r2SCAN+U gives MnHfF6 in #225 a formation energy per atom of -3.7 eV per atom.
r2SCAN+rVV10 gives LiSrGaH6 in #163 a formation energy per atom of -0.3 eV per atom.
HSE06+D3 predicts that GeBr3 in #12 has a formation energy per atom of -0.6 eV per atom.
DFT (r2SCAN) gives Na3Bi2(PO4)3 in P63/m a formation energy per atom of -2.2 eV per atom.
DFT-PBEsol gives LiPGeO4 in #82 a formation energy per atom of -2.0 eV per atom.
DFT (r2SCAN) predicts that GeV5O12 in #65 has a formation energy per atom of -2.5 eV per atom.
r2SCAN+rVV10 predicts that Na2As2SeS3 in #1 has a formation energy per atom of -0.7 eV per atom.
r2SCAN+U gives LiNiO2 (lithium nickel dioxide) in #59 a formation energy per atom of -1.5 eV per atom. Experiment gives LiNiO2 (R-3m) a formation enthalpy of -593.2 kJ/mol (powder, 298 K, high-temperature oxide melt drop solution calorimetry).